r²SCAN predicts that monoclinic BiS2Sc6Se3 (#12) has a hull distance of 90 meV/atom, a cohesive energy per atom of 5.03 eV/atom, a density of states at the Fermi energy of 0.47 per eV per atom, an unrenormalized Sommerfeld coefficient γ0 of 13.2 mJ/(mol K²), a mass density of 5.23 g/cc and a formation energy per atom including spin-orbit coupling of -1.699 eV/atom.
r²SCAN gives tetragonal Au5CuSi (#123) a hull distance of 50 meV/atom, a cohesive energy per atom of 3.65 eV/atom, a density of states at the Fermi energy of 0.33 per eV per atom, an unrenormalized Sommerfeld coefficient γ0 of 5.46 mJ/(mol K²), a mass density of 15.13 g/cc and a formation energy per atom including spin-orbit coupling of 0.009 eV/atom.
PET-OMat, by thermodynamic integration gives tetragonal Co3CuGa2Ti2 (#132) a melting temperature from a universal interatomic potential of 1296 K, a ΔH_fus (uMLIP) of 188.8 kJ/mol and a solid-to-liquid volume change predicted by a foundation-model potential of 7.4 %.
r²SCAN gives tetragonal Au2MgZn (#119) a hull distance of 22 meV/atom, a cohesive energy per atom of 2.92 eV/atom, a density of states at the Fermi energy of 0.19 per eV per atom, an unrenormalized Sommerfeld coefficient γ0 of 1.80 mJ/(mol K²), a mass density of 12.25 g/cc and a formation energy per atom including spin-orbit coupling of -0.424 eV/atom.
r²SCAN predicts that monoclinic Ni2RhSn (#12) has a hull distance of 57 meV/atom, a cohesive energy per atom of 4.69 eV/atom, a density of states at the Fermi energy of 0.75 per eV per atom, an unrenormalized Sommerfeld coefficient γ0 of 7.08 mJ/(mol K²), a mass density of 10.37 g/cc and a formation energy per atom including spin-orbit coupling of -0.185 eV/atom.
r²SCAN predicts that orthorhombic Ca2GePd2 (#43) has a hull distance of 0.0 meV/atom, a cohesive energy per atom of 4.07 eV/atom, a density of states at the Fermi energy of 0.23 per eV per atom, an unrenormalized Sommerfeld coefficient γ0 of 2.70 mJ/(mol K²) and a mass density of 5.67 g/cc.
r²SCAN predicts that trigonal Ba3Bi2MgO9 (#164) has a hull distance of 0.0 meV/atom, a cohesive energy per atom of 4.71 eV/atom, a density of states at the Fermi energy of 0.019 per eV per atom, an unrenormalized Sommerfeld coefficient γ0 of 0.6 mJ/(mol K²), a mass density of 7.47 g/cc and a formation energy per atom including spin-orbit coupling of -2.120 eV/atom.
r²SCAN gives orthorhombic CuIrTi (#63) a hull distance of 99 meV/atom, a cohesive energy per atom of 5.77 eV/atom, a density of states at the Fermi energy of 0.74 per eV per atom, an unrenormalized Sommerfeld coefficient γ0 of 5.22 mJ/(mol K²), a mass density of 11.62 g/cc and a formation energy per atom including spin-orbit coupling of -0.535 eV/atom.
r²SCAN gives Hf3Zn11 (Immm) a hull distance of 14 meV/atom, a cohesive energy per atom of 2.73 eV/atom, a density of states at the Fermi energy of 0.41 per eV per atom, an unrenormalized Sommerfeld coefficient γ0 of 13.4 mJ/(mol K²), a mass density of 9.61 g/cc and a formation energy per atom including spin-orbit coupling of -0.207 eV/atom.
r²SCAN gives Fe2Pd7Cu2 (C2/m) a hull distance of 92 meV/atom, a cohesive energy per atom of 4.24 eV/atom, a density of states at the Fermi energy of 0.57 per eV per atom, an unrenormalized Sommerfeld coefficient γ0 of 14.7 mJ/(mol K²) and a mass density of 10.49 g/cc.
r2SCAN, harmonic, at constant volume gives Ag2InBSe4 (I-4) a harmonic vibrational heat capacity at 298 K calculated with r2SCAN of 182.4 J/(mol K).
r²SCAN gives tetragonal Al4AuCu3Y2 (#115) a hull distance of 57 meV/atom, a cohesive energy per atom of 4.30 eV/atom, a density of states at the Fermi energy of 0.43 per eV per atom, an unrenormalized Sommerfeld coefficient γ0 of 10.1 mJ/(mol K²), a mass density of 6.34 g/cc and a formation energy per atom including spin-orbit coupling of -0.541 eV/atom.
r2SCAN+rVV10 gives monoclinic Bi2Sb3Sc6Te (#12) a hull distance of 7 meV/atom, a cohesive energy per atom of 4.53 eV/atom, a density of states at the Fermi energy of 0.24 per eV per atom, an unrenormalized Sommerfeld coefficient γ0 of 6.8 mJ/(mol K²), a mass density of 6.36 g/cc and a formation energy per atom including spin-orbit coupling of -1.083 eV/atom.
r²SCAN gives rhombohedral IrLa6Pt2Ru (#146) a hull distance of 55 meV/atom, a cohesive energy per atom of 5.59 eV/atom, a density of states at the Fermi energy of 0.67 per eV per atom, an unrenormalized Sommerfeld coefficient γ0 of 15.7 mJ/(mol K²), a mass density of 8.20 g/cc and a formation energy per atom including spin-orbit coupling of -0.726 eV/atom.
r2SCAN+rVV10 gives Ca2SnBi (P4/mmm) a hull distance of 100 meV/atom, a cohesive energy per atom of 3.38 eV/atom, a density of states at the Fermi energy of 0.37 per eV per atom, an unrenormalized Sommerfeld coefficient γ0 of 3.52 mJ/(mol K²), a mass density of 5.86 g/cc and a formation energy per atom including spin-orbit coupling of -0.763 eV/atom.
r²SCAN gives orthorhombic Cu2La3Pt2Si4 (#71) a hull distance of 87 meV/atom, a cohesive energy per atom of 5.38 eV/atom, a density of states at the Fermi energy of 0.64 per eV per atom, an unrenormalized Sommerfeld coefficient γ0 of 16.6 mJ/(mol K²), a mass density of 7.93 g/cc and a formation energy per atom including spin-orbit coupling of -0.867 eV/atom.
PBEsol+DMFT predicts that orthorhombic Cd4NbTa5 (#65) has a Sommerfeld constant of 10.88 mJ/(mol K²).
PET-OMAD-S (machine-learned potential) predicts that orthorhombic CuNb3 (#65) has a softest optical mode frequency at q = 0 (negative if unstable) of 81.41 1/cm, a linear CTE α_avg (300 K) of 10.03 ppm/K, an overall Grueneisen parameter (T = 300 K) of 1.868, a CP(T = 300 K) of 97.00 J/(mol K) and an entropy at 298.15 K of 143.44 J/(mol K).
r²SCAN predicts that hexagonal AuC2Hf4In (#187) has a hull distance of 55 meV/atom, a cohesive energy per atom of 6.60 eV/atom, a density of states at the Fermi energy of 0.62 per eV per atom, an unrenormalized Sommerfeld coefficient γ0 of 11.60 mJ/(mol K²), a mass density of 12.83 g/cc and a formation energy per atom including spin-orbit coupling of -0.802 eV/atom.
r²SCAN predicts that tetragonal Au4GeIn3Sr2 (#115) has a hull distance of 61 meV/atom, a cohesive energy per atom of 3.39 eV/atom, a density of states at the Fermi energy of 0.40 per eV per atom, an unrenormalized Sommerfeld coefficient γ0 of 9.4 mJ/(mol K²), a mass density of 9.42 g/cc and a formation energy per atom including spin-orbit coupling of -0.570 eV/atom.
r²SCAN predicts that tetragonal Cu2ErGe2 (#139) has a Cv (T = 50 K) of 43.0 J/(mol K), a Cv (T = 100 K) of 84.5 J/(mol K), a Cv (T = 200 K) of 111.5 J/(mol K), a Cv (T = 298 K) of 118.5 J/(mol K), a Cv (T = 600 K) of 123.0 J/(mol K) and a Cv (T = 1000 K) of 124.0 J/(mol K).
r²SCAN predicts that tetragonal CaMg8 (#139) has a hull distance of 41 meV/atom, a cohesive energy per atom of 1.76 eV/atom, a density of states at the Fermi energy of 0.47 per eV per atom, an unrenormalized Sommerfeld coefficient γ0 of 9.90 mJ/(mol K²) and a mass density of 1.77 g/cc.
When LaPt2 (Fd-3m) is measured, the superconducting temperature is 0.46 K and the Sommerfeld coefficient is 1.17 mJ/(mol K²) (low-temperature heat capacity). r²SCAN predicts that cubic Laves phase LaPt2 has a total e–ph coupling constant of 0.22, a relative contribution of the three lowest phonon branches to λ of 29 %, a superconducting transition temperature of 0.00 K, a Tc (anisotropic) of 0.00 K, a Sommerfeld constant γ including the electron-phonon factor (1 + λ) of 2.6 mJ/(K² mol of formula units) and a Fermi-level density of states g(EF) summed over spin of 0.30 per eV per atom.
r2SCAN+rVV10 gives Au2Se (P4/nmm) a hull distance of 106 meV/atom, a cohesive energy per atom of 3.40 eV/atom, a density of states at the Fermi energy of 0.004 per eV per atom, an unrenormalized Sommerfeld coefficient γ0 of 0.03 mJ/(mol K²), a mass density of 10.91 g/cc and a formation energy per atom including spin-orbit coupling of 0.070 eV/atom.